cubic Tb3Cu3Sb4 in I-43d; DFT (r2SCAN); Frohlich constant for electrons: 0.158; polaron binding energy for electrons: 2.4 meV; electron polaron mass: 0.25 m_e; hole Fröhlich coupling constant: 0.279; binding energy of the hole polaron: 4.2 meV; m_pol (holes): 0.85 m_e
triclinic C24H30N4NiO2 in P-1; r²SCAN+rVV10 shifted to the HSE06 gap; principal refractive index at 589 nm (25° from b): 1.73; real part of the refractive index at 589 nm with the electric field 11° off the a axis: 1.78; principal refractive index at 589 nm (axis inclined 29° to c): 1.96
tetragonal Mg3NpN4 in I4/mmm; DFT (r2SCAN); minimum neptunium–nitrogen bond distance d_min: 2.01 angstrom; minimum magnesium–nitrogen bond distance d_min: 2.18 angstrom
monoclinic Ga2Se3 in C2/m; r²SCAN+rVV10 shifted to the HSE06 gap; calculated onset–gap separation (E_onset − E_gap): 0.33 eV; direct absorption onset at α = 10 μm⁻¹: 3.03 eV; direct optical absorption coefficient α at λ = 589 nm: 0.15 per μm; ideal solar cell efficiency for a 0.5 μm thick absorber with direct absorption only: 14.7 %
CdMg3TeSSe2 in Amm2; DFT (r2SCAN); frequency of the lowest Γ-point optical mode (negative values denote imaginary frequencies): 38.24 1/cm
trigonal Zr3Mn8Zn in P3m1; DFT (r2SCAN); logarithmic derivative of the magnetic moment with respect to volume: 1.25; bulk modulus B: 76.5 GPa
(105) orthorhombic MnTh2N3 surface in Immm; r²SCAN+rVV10; surface energy per unit area: 1.72 J/m^2
Nb2B3 (010)/RbTmO2 (10-14) junction; r²SCAN+rVV10 (remark: this method failed a lab check: work of separation); W_sep: 1.07 J/m^2
ZrTi2SnS8 in P2/m, Ga substituting for Sn, 1 in 4; HSE06+D3(BJ) (remark: doubtful: it includes the strain energy of another functional's geometry); substitution energy E_sub: 0.51 eV
monoclinic CuTaTe2 in P21/m; DFT (r2SCAN); E_form: -0.29 eV/atom
tetragonal Ba2SrCaSb2 in P-4m2; DFT-PBEsol; frequency of the lowest Γ-point optical mode (negative values denote imaginary frequencies): 41.29 1/cm
B31 NiSi, +2.25% uniaxial strain along [010]; hybrid DFT (HSE06); calculated energy band gap: 0.00 eV [experiment: unstrained NiSi (Pnma): band gap = 0 eV (a metal, no gap)]